Calculated properties

With r2SCAN meta-GGA, we obtain for Co2NiSi in F-43m a largest atomic moment of 1.67 μB, a magnetisation of 0.97 T, a size of the spin polarisation at Fermi level of 26 % and a lead of parallel spins over the best other order of 47 meV per magnetic atom.

With r²SCAN+rVV10, we obtain for Pr3CuSi3 in Imm2 (remark: 4f moments left out; the magnetic order is undecided) a largest atomic moment of 0.20 μB, a magnetisation of 0.00 T, a size of the spin polarisation at Fermi level of 0.00 % and a lead of parallel spins over the best other order of -1 meV per magnetic atom.

With r2SCAN meta-GGA, we obtain for Nb5Co4Ge in C2/m (remark: the magnetic order is undecided) a largest atomic moment of 1.99 μB, a magnetisation of 0.23 T, a size of the spin polarisation at Fermi level of 5 % and a lead of parallel spins over the best other order of -4 meV per magnetic atom.

Calculations on Ni4Pd13Sn3 in Imma with r2SCAN meta-GGA (remark: the magnetic order is undecided) yield a largest atomic moment of 1.05 μB, a magnetisation of 0.18 T, a size of the spin polarisation at Fermi level of 58 % and a lead of parallel spins over the best other order of 0.0 meV per magnetic atom.

Calculations on OsSbO4 in C2/c with r2SCAN meta-GGA yield a largest atomic moment of 0.96 μB, a magnetisation of 0.00 T and a lead of parallel spins over the best other order of -116 meV per magnetic atom.

With r²SCAN+U, we obtain for Ho5Mn2O12 in C2/m (remark: 4f moments left out) a largest atomic moment of 2.55 μB, a magnetisation of 0.25 T, a size of the spin polarisation at Fermi level of 98 % and a lead of parallel spins over the best other order of 10 meV per magnetic atom.

With r²SCAN+U, we obtain for Mg2MnVO4 in Pmma a largest atomic moment of 4.14 μB, a magnetisation of 0.00 T and a lead of parallel spins over the best other order of -150.1 meV per magnetic atom.

With r²SCAN+U, we obtain for Sr2La2TaNbV2O12 in Pc a largest atomic moment of 2.07 μB, a magnetisation of 0.00 T and a lead of parallel spins over the best other order of -31 meV per magnetic atom.

With HSE06 hybrid DFT, we obtain for AgMo3O10 in P2/c a largest atomic moment of 0.55 μB and a magnetisation of 0.06 T.

Calculations on CeB2O4Cl in P-1 with HSE06+D3 yield a largest atomic moment of 0.94 μB, a magnetisation of 0.11 T and a lead of parallel spins over the best other order of 0.0 meV per magnetic atom.

Calculations on TaN2 in P-6m2 with r2SCAN meta-GGA yield a largest atomic moment of 0.28 μB, a magnetisation of 0.00 T, a size of the spin polarisation at Fermi level of 0.00 % and a lead of parallel spins over the best other order of -59 meV per magnetic atom.

Calculations on ScCo5Si2 in P4/mmm with DFT (PBEsol) yield a largest atomic moment of 1.23 μB, a magnetisation of 0.00 T, a size of the spin polarisation at Fermi level of 0.00 % and a lead of parallel spins over the best other order of -22 meV per magnetic atom.

Calculations on Mn2FeMoO6 in P1 with r²SCAN+U yield a largest atomic moment of 4.09 μB, a magnetisation of 0.42 T and a lead of parallel spins over the best other order of -80 meV per magnetic atom. In the lab, Mn2FeMoO6 (R3) shows an ordered moment of 3.8 μB (for Mn, 10 K, powder neutron diffraction).

With r2SCAN meta-GGA, we obtain for Sc3Ga4 in Immm (remark: the magnetic order is undecided) a largest atomic moment of 0.22 μB, a magnetisation of 0.00 T, a size of the spin polarisation at Fermi level of 0.00 % and a lead of parallel spins over the best other order of -1 meV per magnetic atom.

Calculations on V2O3 in C2/c with r²SCANh yield a largest atomic moment of 1.45 μB and a magnetisation of 0.00 T. In the lab, V2O3 (C2/c) shows an ordered moment of 1.2 μB (for V, neutron diffraction).

With r2SCAN meta-GGA, we obtain for Hf4MnN2 in Cmcm a largest atomic moment of 2.45 μB, a magnetisation of 0.00 T, a size of the spin polarisation at Fermi level of 0.00 % and a lead of parallel spins over the best other order of -88 meV per magnetic atom.

With r²SCAN+U, we obtain for ZnCrO3 in P-1 a largest atomic moment of 1.70 μB, a magnetisation of 0.47 T and a lead of parallel spins over the best other order of 13 meV per magnetic atom.

Calculations on Sc2CoCuSn2 in P3m1 with r2SCAN meta-GGA yield a largest atomic moment of 1.53 μB, a magnetisation of 0.00 T, a size of the spin polarisation at Fermi level of 0.00 % and a lead of parallel spins over the best other order of -77 meV per magnetic atom.

Calculations on Th2Se3 in Pnma with r2SCAN meta-GGA (remark: the magnetic order is undecided) yield a largest atomic moment of 0.05 μB, a magnetisation of 0.02 T and a size of the spin polarisation at Fermi level of 28 %.

Calculations on Co8Ni23Os in P4/mmm with r2SCAN meta-GGA yield a largest atomic moment of 2.08 μB, a magnetisation of 1.11 T, a size of the spin polarisation at Fermi level of 69 % and a lead of parallel spins over the best other order of 56 meV per magnetic atom.

Calculations on V16Mo16O87Te in Cm with r²SCAN+rVV10 (remark: the magnetic order is undecided) yield a largest atomic moment of 0.88 μB and a magnetisation of 0.00 T.

With r2SCAN meta-GGA, we obtain for Mn4Ir2Pd5Cu in P4/mmm a largest atomic moment of 3.87 μB, a magnetisation of 0.00 T, a size of the spin polarisation at Fermi level of 0.00 % and a lead of parallel spins over the best other order of -209.5 meV per magnetic atom.

With r2SCAN meta-GGA, we obtain for TiNi2Rh in P4/mmm a largest atomic moment of 0.42 μB, a magnetisation of 0.17 T, a size of the spin polarisation at Fermi level of 58 % and a lead of parallel spins over the best other order of 23 meV per magnetic atom.

Calculations on KBa2RuNb2O9 in P2/m with r2SCAN meta-GGA yield a largest atomic moment of 0.60 μB, a magnetisation of 0.00 T, a size of the spin polarisation at Fermi level of 0.00 % and a lead of parallel spins over the best other order of -5.7 meV per magnetic atom.